| crystal | symmetry | method | result | measured |
|---|---|---|---|---|
| Ag2CuAsO4 | P1 | r²SCAN | shear modulus 21 GPa; Young's modulus 57 GPa | - |
| Pt3In2 | P63/mmc | r²SCAN | shear modulus 63.8 GPa; Young's modulus 167 GPa; Poisson ratio 0.31; density 14.4 g/cm³; hydrostatic bulk modulus 142 GPa; universal anisotropy index 0.59 | - |
| MgPd7Si2 | I4/mmm | r²SCAN | shear modulus 56.6 GPa; Young's modulus 152 GPa; Poisson ratio 0.34; density 8.99 g/cm³; hydrostatic bulk modulus 160 GPa; universal anisotropy index 0.49 | - |
| LaRh2P | Cmmm | r²SCAN | shear modulus 61.7 GPa; Young's modulus 162 GPa; Poisson ratio 0.32; density 8.49 g/cm³; hydrostatic bulk modulus 147 GPa; universal anisotropy index 0.17 | - |
| antiperovskite SnCa₃O | - | r²SCAN | shear modulus 51.7 GPa; Young's modulus 121 GPa; Poisson ratio 0.17; density 3.79 g/cm³; hydrostatic bulk modulus 60.4 GPa; universal anisotropy index 0.04 | - |
| Ag₄Mg₂ScY | #166 | r²SCAN | shear modulus 25.8 GPa; Young's modulus 69.4 GPa; Poisson ratio 0.35; density 6.37 g/cm³; hydrostatic bulk modulus 75.2 GPa; universal anisotropy index 0.64 | - |
| AgLaSrSe₃ | #62 | r²SCAN+rVV10 | shear modulus 23.8 GPa; Young's modulus 61.0 GPa; Poisson ratio 0.28; density 5.79 g/cm³; hydrostatic bulk modulus 45.9 GPa; universal anisotropy index 0.34 | - |
| PbFCl-type lanthanum fluorosulfide | - | r²SCAN+rVV10 | shear modulus 49 GPa; Young's modulus 127 GPa | - |
| KNb₃O₈ (potassium triniobate) | #14 | r²SCAN | shear modulus 45 GPa; Young's modulus 115 GPa | - |
| Be₂MgTe₃ | #9 | r²SCAN | shear modulus 27 GPa; Young's modulus 69 GPa | - |
| CuYLa | #107 | r²SCAN | shear modulus 21.7 GPa; Young's modulus 56.4 GPa; Poisson ratio 0.30; density 5.90 g/cm³; hydrostatic bulk modulus 46.2 GPa; universal anisotropy index 0.20 | - |
| AgNa₃O₂ | #72 | r²SCAN+rVV10 | shear modulus 32 GPa; Young's modulus 82 GPa | - |
| Bi₂Ca₂Sr₂O | #139 | r²SCAN+rVV10 | shear modulus 33 GPa; Young's modulus 81 GPa | - |
| MnNi₂Te₃ | #194 | r²SCAN | shear modulus 29 GPa; Young's modulus 76 GPa | - |
| AuAgP₃ | #12 | r²SCAN | shear modulus 25.5 GPa; Young's modulus 69.3 GPa; Poisson ratio 0.36; density 6.76 g/cm³; hydrostatic bulk modulus 74.6 GPa; universal anisotropy index 5.1 | - |
| alpha-LiSiON | - | r²SCAN | shear modulus 90 GPa; Young's modulus 213 GPa | - |
| Ti4Ni3Pd2 | C2/m | r²SCAN | shear modulus 51.7 GPa; Young's modulus 141 GPa; Poisson ratio 0.36; density 7.72 g/cm³; hydrostatic bulk modulus 169 GPa; universal anisotropy index 1.5 | - |
| La6Rh3Pt | P21/m | r²SCAN | shear modulus 13 GPa; Young's modulus 36 GPa | - |
| Ag₆TeF₁₂ | #148 | r²SCAN | shear modulus 10.5 GPa; Young's modulus 29.7 GPa; Poisson ratio 0.42; density 5.65 g/cm³; hydrostatic bulk modulus 57.7 GPa; universal anisotropy index 0.47 | - |
| Bi₂HoO₄Cl | #123 | r²SCAN | shear modulus 42.1 GPa; Young's modulus 107 GPa; Poisson ratio 0.27; density 8.53 g/cm³; hydrostatic bulk modulus 70.5 GPa; universal anisotropy index 1.9 | - |
| Ag₃Mg₆Ba₂ | #189 | r²SCAN | shear modulus 11.9 GPa; Young's modulus 31.6 GPa; Poisson ratio 0.33; density 4.03 g/cm³; hydrostatic bulk modulus 31.3 GPa; universal anisotropy index 0.02 | - |
| C₃H₄Cl₂CuN₂S | #14 | r²SCAN+rVV10 | shear modulus 9.3 GPa; Young's modulus 24.3 GPa; Poisson ratio 0.30; density 2.40 g/cm³; hydrostatic bulk modulus 17.3 GPa; universal anisotropy index 3.5 | - |
| double perovskite OsScSr₂O₆ | - | r²SCAN | shear modulus 82.6 GPa; Young's modulus 213 GPa; Poisson ratio 0.29; density 6.59 g/cm³; hydrostatic bulk modulus 169 GPa; universal anisotropy index 0.07 | - |
| BaGeO₃ (barium germanate) | #15 | r²SCAN | shear modulus 22.9 GPa; Young's modulus 62.2 GPa; Poisson ratio 0.36; density 5.18 g/cm³; hydrostatic bulk modulus 67.3 GPa; universal anisotropy index 3.4 | BaGeO3 (hexagonal): density 4.73 g/cm³ |
| Pb₂CdO | #139 | r²SCAN+rVV10 | shear modulus 18 GPa; Young's modulus 51 GPa | - |
| TiGe2 | P6222 | r²SCAN | shear modulus 98.4 GPa; Young's modulus 234 GPa; Poisson ratio 0.19; density 6.77 g/cm³; hydrostatic bulk modulus 124 GPa; universal anisotropy index 0.18 | TiGe2 (TiSi2 type, Fddd): density 6.69 g/cm³ (X-ray) |
| CuInTe₂ (copper indium telluride) | #160 | r²SCAN+rVV10 | shear modulus 19.1 GPa; Young's modulus 50.8 GPa; Poisson ratio 0.33; density 6.05 g/cm³; hydrostatic bulk modulus 49.9 GPa; universal anisotropy index 0.90 | CuInTe2 (chalcopyrite, I-42d): Young's modulus 64 GPa (ultrasound), density 6.1 g/cm³; CuInTe2 (I-42d): Poisson's ratio 0.313, bulk modulus 36 GPa |
| Ca4SiP4 | P42/nmc | r²SCAN | shear modulus 37.1 GPa; Young's modulus 92.3 GPa; Poisson ratio 0.24; density 2.49 g/cm³; hydrostatic bulk modulus 59.5 GPa; universal anisotropy index 0.12 | - |
| Ga₂Mg₃Ba | #71 | r²SCAN | shear modulus 22.5 GPa; Young's modulus 56.6 GPa; Poisson ratio 0.26; density 3.93 g/cm³; hydrostatic bulk modulus 39.1 GPa; universal anisotropy index 2.0 | - |
| CrNdB₄ | #55 | r²SCAN | shear modulus 189 GPa; Young's modulus 427 GPa; Poisson ratio 0.13; density 6.29 g/cm³; hydrostatic bulk modulus 191 GPa; universal anisotropy index 0.09 | - |
| InCuRhCa₂ | #44 | r²SCAN | shear modulus 26.5 GPa; Young's modulus 69.7 GPa; Poisson ratio 0.32; density 5.44 g/cm³; hydrostatic bulk modulus 60.9 GPa; universal anisotropy index 0.33 | - |
| ZrCu₂Te₃ | #12 | r²SCAN+rVV10 | shear modulus 26 GPa; Young's modulus 65 GPa | - |